First-principles data

Task: estimate the r2SCAN+D4 result for Ga$_2$PSCl in P3m1, #156.
Answer: density-of-states mass of the electrons 0.27 mₑ, electrons' least distance to the next band, among the states near their edge 1.88 eV, electron mass in the lightest direction 0.21 mₑ, electron mass in the heaviest direction 0.55 mₑ, electrons' distance to the next band at their edge 1.97 eV and density-of-states mass of the holes 2.14 mₑ

Task: estimate the r2SCAN+rVV10 result for ZrPbCl$_2$ in P$\bar{3}$m1, #164.
Answer: density 6.11 g/cm³, energy above competing phases 45 meV/atom, cohesive energy 4.41 eV/atom and states at Fermi level 0.11 per eV per atom

As measured, ZnLi2SiS4 (orthorhombic) has a band gap of 3.9 eV.
Q: What does HSE06 give for ZnLi$_2$SiS$_4$ in I$\bar{4}$, #82?
A: The calculated band gap is 4.47 eV.

Q: What does r2SCAN give for CsK2AuO2 in Pnnm?
A: The density is 4.96 g/cm³, the energy above competing phases is 11 meV/atom and the cohesive energy is 3.07 eV/atom.

Task: estimate the r2SCAN result for OsRuLu$_4$ in Cmmm, #65.
Answer: density 11.95 g/cm³, energy above competing phases -3 meV/atom, cohesive energy 5.68 eV/atom and states at Fermi level 0.37 per eV per atom

Task: estimate the r2SCAN result for BiAu$_4$Ca in F$\bar{4}$3m, #216.
Answer: density 13.49 g/cm³, energy above competing phases 7 meV/atom, cohesive energy 3.44 eV/atom and states at Fermi level 0.37 per eV per atom

Q: What does r2SCAN give for Al$_5$Ga$_4$Ca$_3$ in P4/mmm, #123?
A: The density is 3.77 g/cm³, the cohesive energy is 3.17 eV/atom and the states at Fermi level is 0.297 per eV per atom.

As measured, Li2Si2O5 (Ccc2) has a density of 2.454 g/cm³ (orthorhombic).
Q: What does r2SCAN give for Li$_2$Si$_2$O$_5$ (lithium disilicate) in Ccc2, #37?
A: The density is 2.45 g/cm³, the energy above competing phases is -2 meV/atom and the cohesive energy is 5.80 eV/atom.

Experimentally, CsF (Fm-3m) has a highest zone-centre phonon of 127 cm⁻¹ (film, far-infrared transmission).
Q: What does PBE give for rock salt cesium fluoride in Fm$\bar{3}$m, #225 (remark: without LO-TO splitting)?
A: The highest zone-center phonon is 99 cm-1.

Q: What does r2SCAN+U+rVV10 give for MnTcI6 in P-31m (remark: the magnetic order is undecided)?
A: The magnetic moment is 0.25 μB/atom.

Q: What does PET-OMAD-S (machine-learned potential) give for GaAuLi$_2$ in F$\bar{4}$3m, #216 (remark: without LO-TO splitting)?
A: The highest zone-center phonon is 399 cm-1.

Task: estimate the r2SCAN result for D022 Pd$_3$Ta in I4/mmm, #139.
Answer: density 13.68 g/cm³, energy above competing phases -53 meV/atom, cohesive energy 5.55 eV/atom and states at Fermi level 0.33 per eV per atom

Task: estimate the r2SCAN result for GaBAsSb in R3m (+1.6% biaxial strain in the (0001) plane).
Answer: strain normal to the (0001) plane -0.502 %

Experimentally, ZnO (hexagonal, P63mc) has a band gap of 3.35 eV.
Task: estimate the WC result for B1 zinc(II) oxide.
Answer: calculated band gap 0.86 eV

Q: What does GFN1-xTB (tight binding) give for InGaN2 in P3m1 (-4.5% uniaxial strain along [1-100])?
A: The lowest optical phonon at the zone centre (negative if imaginary) is 78.05 cm⁻¹.

Q: What does r2SCAN give for RuLuO$_4$ in C2/c, #15?
A: The magnetic moment is 0.00 μB/atom.

Q: What does r2SCAN give for VIBr in Pnma, #62?
A: The density is 4.95 g/cm³, the energy above competing phases is 56 meV/atom and the cohesive energy is 3.45 eV/atom.

Task: estimate the r2SCAN+U result for V$_2$LiO$_5$F in Cm, #8.
Answer: density 3.40 g/cm³ and energy above competing phases 35 meV/atom

Q: What does VASP (PBEsol with hybrid band edges) give for GaAs–AlAs alloy (43% AlAs) doped with Mg to 10^18 cm⁻³ and grown at 800 °C at anion share 0.5?
A: The log10 of the holes per cm³ is 17.89, the acceptor level is 0.0364 eV and the supersaturation is -0.134 eV.

Task: estimate the PBE result for Cs2PtSb2 in Cmcm.
Answer: density 5.65 g/cm³ and cohesive energy 2.97 eV/atom

Task: estimate the r2SCAN result for KCo2Ga4 in I4/mmm.
Answer: volume 19.1 Å³/atom

Measurements on GaAs (F-43m) find a surface energy of 0.87 J/m² ((110) face, fracture energy, fracture experiments).
Q: What does PBEsol give for a (11$\bar{2}$0)-oriented surface of wurtzite gallium(III) arsenide (8.0 Å film)?
A: The surface energy is 0.59 J/m2.

Task: estimate the r2SCAN result for Y2FeAl3 in R-3m.
Answer: magnetic moment 0.44 μB/atom

Q: What does GW (G0W0@PBE) give for antifluorite lithium selenide?
A: The calculated band gap is 4.40 eV.